r2SCAN meta-GGA run on Hf2Sn [Pnma, No. 62] finished: width of the energy window where the principal components of Re ε differ in sign = 0.00 eV, CIELAB chroma = 3, CIELAB L* = 77, redness (a*) = 0.00, b* = 3, smallest principal value of ħω_p = 2.00 eV
r2SCAN with HSE06 band edges run on spinel magnesium scandium selenide [Fd-3m, No. 227], native Se interstitial finished: unpaired electron count at charge +2 = 0.00, unpaired electron count at charge +1 = 1, unpaired electron count at charge 0 = 0.00
r2SCAN meta-GGA run on CsEuO8Se2 [R-3, No. 148] finished: mean Bader effective charge QB of Cs = 0.92 e, mean Bader effective charge QB of Eu = 2.24 e, mean Bader effective charge QB of Se = 2.99 e, mean Bader effective charge QB of O = -1.14 e
r2SCAN meta-GGA run on B3Ca5N6 [Im-3m, No. 229] finished: B–N nearest-neighbor distance = 1.34 Å, Ca–N nearest-neighbor distance = 2.33 Å
r2SCAN meta-GGA run on Al3Ca3Ga8 [Immm, No. 71] finished: mean Bader effective charge QB of Ca = 1.33 e, mean Bader effective charge QB of Ga = -0.67 e, mean Bader effective charge QB of Al = 0.45 e
GGA-PBEsol run on Ga4LuTi2 [I4/mmm, No. 139] finished: D(E) averaged from about 0.2 eV below to about 0.2 eV above EF = 0.776 states/eV per atom
r2SCAN meta-GGA run on MoSi2Ti2 [P4/mbm, No. 127] finished: bare Drude plasma energy = 2.67 eV, lowest bulk plasmon energy = 19.85 eV, opaque-surface solar absorptance α_sol = 44 %, VLT (10 nm film) = 20 %, hyperbolic window width = 0.00 eV, mean ε2 over 800–2500 nm (interband only, no Drude term) = 41
WC run on InSb (indium(III) antimonide), +1% equibiaxial strain in (001) finished: computed band gap Eg = 0.00 eV; vs observed: unstrained InSb (ZnS type, F-43m): band gap 0.17 eV (298 K)
r2SCAN meta-GGA run on Co2Hf3Sc2 [C2/m, No. 12] finished: elastic shear modulus = 49.3 GPa, Young's modulus = 127 GPa, Poisson's coefficient ν = 0.29, ρ_calc = 9.15 g cm⁻³, bulk modulus (K) = 98.7 GPa, universal elastic anisotropy (AU) = 0.08
r2SCAN meta-GGA run on Ti2Ta2In [I4/mmm] finished: Fermi-level density of states = 0.91 per eV per atom
r2SCAN+rVV10 run on BeS(110)/AlAsO4(10-12) stack, coincidence cell 2 finished: minimum atom–atom distance between film and substrate = 1.55 Å
r2SCAN meta-GGA run on BaTa2O6 (barium metatantalate) [P-31m, No. 162], -1.5% equibiaxial strain in (11-20) finished: elastic strain energy = 2.922 meV atom⁻¹, average in-plane stress (tensile positive) = -2.002 GPa
r2SCAN+rVV10 run on a-Si26.7Ca15.7O34.6N23 (remark: a learned potential made the glass; this method failed its lab check; its conductivities tend to be low) finished: thermal conductivity at 600 K from Allen-Feldman theory = 1.07 W/mK
r2SCAN meta-GGA run on AgCr2S4 [Fd-3m, No. 227], neutral Cr vacancy, Cr-rich chemical potentials finished: defect formation enthalpy ΔHf = 5.06 eV
r2SCAN meta-GGA run on CoRuSi2Sr [I-4m2, No. 119] finished: ρλ along the worst axis = 22.4 ×10⁻¹⁶ Ω m²
HSE06 hybrid DFT run on AgScY2 [P4mm, No. 99] finished: computed band gap Eg = 0.00 eV
HSE03 run on CoNi4Pd3 [C2/m, No. 12] (remark: doubtful: the run may have ended in a false, metastable or unconverged electronic or spin state) finished: D(E) averaged from about 0.4 eV below to about 0.4 eV above EF = 0.403 states/eV per atom, electron spin polarization in an energy window around EF = -43.51 %
SG4 run on Ba2Pt8As [Cm], neutral As-on-Pt antisite (next to 1 As), 33-atom cell finished: D(E) averaged from about 0.4 eV below to about 0.4 eV above EF = 0.560 states/eV per atom
r2SCAN + spin-orbit coupling run on CaSeO3 (calcium selenite) [P21/c, No. 14], holes finished: Seebeck coefficient at 900 K and a carrier concentration of 1e+18 cm⁻³ = 833 μV K⁻¹, Seebeck coefficient at 900 K and a carrier concentration of 1e+19 cm⁻³ = 635 μV K⁻¹, Seebeck coefficient at 900 K and a carrier concentration of 1e+20 cm⁻³ = 436 μV K⁻¹, Seebeck coefficient at 900 K and a carrier concentration of 1e+21 cm⁻³ = 235 μV K⁻¹
r2SCAN meta-GGA run on W3Ir2N [P4132] finished: electronic density of states N(EF) with SO coupling = 0.72 per eV per atom, cohesive energy Ec including the spin-orbit interaction = 6.95 eV/atom
a Pourbaix diagram (r2SCAN, with tabulated energies of ions and oxides) run on Al7Co2Ga3Zr2 [Pma2, No. 28], pH: 7 finished: aqueous decomposition free energy ΔG_pbx at 0 V and pH 7 = 2.96 eV/atom, fraction of atoms, not counting oxygen and hydrogen, that pass into solution or the gas phase at pH 7 and a potential of 0 V = 14 %, V(O-containing solid products)/V(parent) at pH 7, E = 0 V = 2.2
r2SCAN meta-GGA run on Cr3Mg2Mo3Ni4O24 [Amm2, No. 38] finished: enthalpy of formation = -1.95 eV/atom
r2SCAN meta-GGA run on Ga4Ir3PtSr2 [P-4m2, No. 115] finished: hyperbolic window width = 0.00 eV, mean ε2 over 800–2500 nm (interband only, no Drude term) = 37
the bands' velocities (r2SCAN, with PBEsol's spin-orbit correction) run on Sc6Bi5Te [C2/m] finished: plasma energy ħω_p (r2SCAN) = 2.89 eV
GGA-PBEsol run on MnNiCu2 [I-4m2] finished: vL (polycrystal) = 5.599 km s⁻¹, vt (polycrystal) = 2.964 km s⁻¹, Debye temperature derived from elastic moduli = 438.2 K
r2SCAN+rVV10 run on Pm-3m PrCd(110) on P4/mmm TiAl(110) finished: work of separation = 2.07 J/m2, minimum atom–atom distance between film and substrate = 2.70 Å, contact potential difference Φ(PrCd) − Φ(TiAl) = -0.74 eV
r2SCAN+rVV10, at 300 K with vibrations run on As4BeGe2Zn [I-42m, No. 121] finished: r2SCAN volume at 300 K including vibrational effects = 21.01 Å^3/atom
r2SCAN meta-GGA run on Hf5PdSb3 [P63/mcm, No. 193] finished: ρ_calc = 12.27 g cm⁻³, signed distance to the hull of all other phases (positive above) = 10 meV atom⁻¹, atomization energy per atom = 5.45 eV/atom, DOS at the Fermi level = 0.58 per eV per atom
r2SCAN + spin-orbit coupling run on CaCl6KY [P-31c, No. 163] finished: spin splitting of the valence band = 0.00 meV, valence-band spin-splitting coefficient α = 0.00 eV Å, spin-orbit-induced spin splitting in the conduction band = 0.00 meV, conduction-band spin-splitting coefficient α = 0.00 eV Å
r2SCAN meta-GGA run on Al2CNOSc [R-3m, No. 166], 300 K finished: a-axis lattice thermal conductivity = 32 W/mK, κL,b = 32 W/mK, κ_lat (c axis) = 21 W/mK
PET-OMAD-S (machine-learned potential) run on Cu2CdSiSe2Te2 [Fmm2] finished: lowest optical phonon frequency at Γ (imaginary shown as negative) = 39.12 cm^-1
r2SCAN+D3(BJ) run on InSbS2Se [P21/m] finished: length of lattice vector a = 6.324 Å, lattice parameter b = 5.334 Å, c-axis length = 7.899 Å, ρ_calc = 4.791 g cm⁻³, average nearest-neighbor distance ⟨dNN⟩ = 2.506 Å, conventional-cell β = 98.91 °